First-principles data

We ran the Hubbard-I limit (on PBEsol, with multiplets scaled to measurement) on SmAl3B4O12 [R32, #155] and found that its f-ion oxidation state (Hubbard-I) is 3 and its VB → f electron transfer energy in the Hubbard-I limit is 4.1 eV.